[r2SCAN] Cu2Au4Zn [I4/mmm]: ε′(633 nm) = -14, imaginary dielectric function ε_2(633 nm) = 9.2
[r2SCAN] BaCaGa2Al2 [P-3m1]: C11 = 110 GPa, C12 = 25.8 GPa, C13 = 24.4 GPa, C33 = 49.2 GPa, C44 = 28.9 GPa, C14 = -1.6 GPa
[r2SCAN+SOC] cobalt triantimonide skutterudite, p-type conduction (remark: The undoped crystal's own electrons and holes change the coefficient by 10 μV/K or more up to 10¹⁸ per cm³ at 600 K and up to 10¹⁹ at 900 K, and the second set's often at heavier doping and lower temperature too. Those values hang on the gap, and on giving electrons and holes the same relaxation time. HSE06 gives these bands a gap of 0.65 eV): 300 K Seebeck coefficient when doped to 1e+18 carriers per cubic centimeter = 216 μV/K, 300 K Seebeck coefficient when doped to 1e+19 carriers per cubic centimeter = 80 μV/K, 300 K Seebeck coefficient when doped to 1e+20 carriers per cubic centimeter = 83 μV/K, 300 K Seebeck coefficient when doped to 1e+21 carriers per cubic centimeter = 50 μV/K
[r2SCAN+U] Ca2CrO4Cl [Pbcm, orthorhombic]: mean Ca on-site force constant = 102 N/m, mean Cr on-site force constant = 748 N/m, mean Cl on-site force constant = 54 N/m, mean O on-site force constant = 235 N/m
[PBEsol] BPSe4 [I-4, tetragonal], (100) facet, 11.2 Å thick film: surface IP = 5.3 eV
[r2SCAN+rVV10] monoclinic europous iodide: cell volume per atom = 40 Å^3/atom [experiment: volume 41.04 Å³/atom (diffraction)]
[r2SCAN] AuIn2AsTe2 [I-42m, tetragonal]: K_0 = 26 GPa
[r2SCAN] Co7NiSi16 [Fm-3m]: per-axis rms displacement of Co atoms from equilibrium at 0 K = 0.037 Å, per-axis rms displacement of Ni atoms from equilibrium at 0 K = 0.038 Å, per-axis rms displacement of Si atoms from equilibrium at 0 K = 0.046 Å
[r2SCAN] Hf5Ge3B [P63/mcm, hexagonal]: K_0 = 148 GPa
[r2SCAN] YSn2 [Cmcm]: ⟨V_Bader⟩(Y) = 17.2 Å^3, ⟨V_Bader⟩(Sn) = 31.0 Å^3
[PBEsol] Cr2TiO4 [C2/c, monoclinic], vanadium substitutional on Ti, 1 in every 4 substituted (remark: doubtful: it relaxed to a cell whose proportions differ from the given one's by over 8%): net spin magnetisation per cell = 1 μB, maximum spin magnetic moment on a single atom = 2.835 μB
[r2SCAN] HfAg4 [I4/m]: first-neighbor distance r(Ag–Ag) = 2.86 Å, closest Hf–Ag contact distance = 2.90 Å
[r2SCAN] V3HgN2 [P63/mmc, hexagonal]: E_f = -0.8 eV atom⁻¹
[HSE06+SOC] perovskite calcium hafnium sulfide, electrons in the conduction band: (S²σ/τ)_max at T = 300 K = 21 ×10¹⁰ W/(m K² s), (S²σ/τ)_max at T = 600 K = 49 ×10¹⁰ W/(m K² s), (S²σ/τ)_max at T = 900 K = 72 ×10¹⁰ W/(m K² s)
[r2SCAN] ZnGe(SO4)3 [R3c]: frequency of the strongest IR mode = 952 cm-1, intensity of the strongest IR band = 2078 km/mol, total IR intensity = 13086 km/mol, maximum polar LO phonon wavenumber = 1316 cm-1
[r2SCAN] PdTlAs [P4/nmm, tetragonal] (remark: with spin-orbit coupling): E_hull (compound itself excluded from the hull) = 63 meV/atom
[HSE06] SrHo2S4 [Pnma, orthorhombic], (100) facet, terminated by Sr over S, from the bulk band edges (remark: 4f levels left out): surface IP = 5.2 eV
[r2SCAN with HSE06 band edges] Pa3Rh3Sb4 [I-43d, cubic], As substitutional on Sb (AsSb), at the defect's most favorable μ limit: formation energy with the Fermi level at midgap = 0.17 eV
[r2SCAN+rVV10] C12H24HgI2O6 [C2/m, monoclinic]: electric field gradient V_zz at I = 67.8 ×10²¹ V/m², electric field gradient asymmetry η at the iodine nucleus = 0.03, size of the I NMR quadrupolar coupling C_Q = 1127 MHz, highest zero-field quadrupole resonance frequency of the I nuclei = 338 MHz
[r2SCAN] LaSn [Cmmm, orthorhombic]: Fermi-level density of states g(E_F) in the presence of SOC = 0.53 per eV per atom
[r2SCAN] AgNp4O12 [P-1, triclinic]: ΔE_hull = 6 meV/atom, cohesive energy E_c = 5.99 eV atom⁻¹, density ρ = 7.41 g cm⁻³, spin-orbit-corrected formation energy per atom = -2.838 eV atom⁻¹
[r2SCAN] Na2SbB3O8 [P21/c, monoclinic]: C11 = 208 GPa, C12 = 28.7 GPa, C13 = 8.0 GPa, C22 = 118 GPa, C23 = 24.6 GPa, C33 = 72.2 GPa
[LDA] Ti2CuAl3 [P-6m2, hexagonal]: D(E) averaged from about 0.4 eV below to about 0.4 eV above E_F = 0.524 states/eV per atom
[r2SCAN] InGaS3 [P61, hexagonal] (remark: signs depend on the cell's orientation): lattice-mediated part of the Pockels coefficient r33 = -0.03 pm/V, lattice-mediated part of the Pockels coefficient r13 = -0.16 pm/V, lattice-mediated part of the Pockels coefficient r51 = -0.14 pm/V, lattice-mediated part of the Pockels coefficient r41 = 0.06 pm/V